Measured properties

[measured] Dy(OH)3 (hexagonal, P63/m, Z = 2): cell volume = 121.9 Å³
[measured] Al2SiO5 (Pnma, 32 atoms per cell, 298 K, diffraction): cell volume = 332.3 Å³